Simulation summary

rock salt NaCl in Fm-3m, cubic; DFT (PBEsol) (remark: without LO-TO splitting); ω_max(Γ): 167 cm⁻¹; vs measured: NaCl (Fm-3m): highest zone-centre phonon = 164 cm⁻¹ (film, far-infrared transmission)
Cd1 Cs1 P1 in Cmcm, orthorhombic; a learned potential, harmonic, on a structure that the potential relaxed and DFT didn't; MLIP-predicted lowest ω_opt(Γ) (< 0 if imaginary): 38 cm⁻¹; ω_max(Γ) (MLIP, no LO-TO splitting): 347 cm⁻¹; lowest vibrational wavenumber among modes that double the unit cell (machine-learned force field, negative when imaginary): 12 cm⁻¹; wavenumber of the largest imaginary mode from a machine-learned force field (written as negative, 0 if absent): 0 cm⁻¹; phonon ω_max (MLIP): 368 cm⁻¹; average vibrational frequency calculated with a machine-learned force field: 122 cm⁻¹
F1 N1 Ta1 in Pmmn, orthorhombic; r2SCAN+rVV10; formation energy: -2.04 eV atom⁻¹
Pt3 S3 Se1 Tl2 in Cm, monoclinic; hybrid DFT (HSE06); theoretical lowest direct bandgap: 1.52 eV
Al1 Pt1 Ti2 in P3m1, trigonal; PET-MAD-S 1.6 (machine-learned potential) (remark: without LO-TO splitting); ω_max(Γ): 328 cm⁻¹
H3 Na1 S1 Se1 in Cc, monoclinic; DFT (r2SCAN); ε∞ (r2SCAN): 3.09
YScInN3 in Imm2; DFT (r2SCAN); mean atomic volume: 13.0 Å³/atom
Cs3 O18 Sb5 Zn4 in P-1, triclinic; r2SCAN+rVV10; mean atomic volume: 15.5 Å³/atom
iodine chloride (ICl) in Cmcm, orthorhombic; rev-vdW-DF2; mass per unit volume: 3.99 g/cm^3; energy relative to competing phases: 16 meV/atom; vs measured: ICl (β, P21/c): density = 3.66 g/cm³ (273 K)
Ta3NbB4S2 in P3m1; r2SCAN+rVV10; magnetic moment per atom: 0.07 μB/atom
Br6 Hg2 Ta1 in P-1, triclinic; hybrid DFT (HSE06); theoretical VBM–CBM gap: 1.74 eV
hcp yttrium, +1.5% biaxial (0001) strain at constant perpendicular cell length; MEAM (force field); lowest q = 0 optical phonon frequency ν_opt (minus sign if imaginary): 97.23 cm⁻¹
Fe5 La2 Ni12 in R-3m, rhombohedral, double counting: fixed, kelvin: 600; PBEsol+DMFT at 600 K with a fixed double counting, paramagnetic; band gap of the paramagnetic state from DMFT: 0.0 eV; largest PM-state long-lived site magnetic moment along one axis calculated with DMFT: 2.2 μ_B; maximum instantaneous local moment along a single axis (DMFT): 2.55 μ_B
Np3Ir4Ge4 in Immm; DFT (r2SCAN); largest atomic magnetic moment: 3.63 μ_B; magnetisation μ0M: 0.18 T; absolute value of the spin polarization at EF: 16 %; magnetic energy difference ΔE = E_other − EFM (lowest-energy other order): -26 meV per magnetic atom
Ag1 As1 O1 Th1 in P4/nmm, tetragonal; hybrid DFT (HSE06); formation energy: -1.99 eV atom⁻¹
CrSiO2F2 in Cmcm; r2SCAN+rVV10; largest atomic magnetic moment: 3.05 μ_B; magnetisation μ0M: 0.00 T; magnetic energy difference ΔE = E_other − EFM (lowest-energy other order): -53 meV per magnetic atom
La4 Sb3 in I4/mmm, tetragonal; DFT (PBEsol); formation energy: -1.11 eV atom⁻¹; vs measured: La4 Sb3 (I-43d): formation enthalpy = -832.1 kJ/mol (300 K, direct-reaction isoperibol calorimetry)
Al3 Hf4 in P6/mmm, hexagonal; DFT (r2SCAN); intrinsic resistivity at 300 K: 21.1 μΩ·cm
LiGaMo2O8 in P-1; DFT (r2SCAN); formation energy: -2.15 eV atom⁻¹
Cs1 K1 P3 in Fmmm, orthorhombic; DFT (PBE); formation energy: -0.48 eV atom⁻¹
Rb2MgFe3F12 in C2/m; PBE+U; maximum atom-resolved spin moment: 4.420 μ_B
Co1 Cs3 I5 in P63, hexagonal; DFT (PBE); mean atomic volume: 53.8 Å³/atom; vs measured: Co1 Cs3 I5 (Pnma): volume = 47.30 Å³/atom (diffraction)
otavite (CdCO3) in R-3c; DFT (PBEsol); CBM effective mass: 0.58 m_0
Sn2SeS in Pmn21; r2SCAN+rVV10; mass per unit volume: 5.59 g/cm^3; energy relative to competing phases: 5 meV/atom; cohesion energy: 3.67 eV atom⁻¹